Calculated properties

A15 V₃Sn by PET-OMAD-S (machine-learned potential) => bulk modulus 164 GPa
3R-MoS2 (space group R3m) by GFN1-xTB (tight binding) (remark: doubtful: it relaxed to a cell whose proportions differ from the given one's by over 8%) => bulk modulus 53 GPa; vs expt.: bulk modulus 49 GPa (3-layer polytype, powder, 300 K, synchrotron X-ray diffraction)
AgLi (space group I4₁/amd, tetragonal) by PET-OMAD-S (machine-learned potential) => bulk modulus 51 GPa
Ti₅Be₂B₄ (space group Immm, orthorhombic) by DFT-r2SCAN => bulk modulus 166 GPa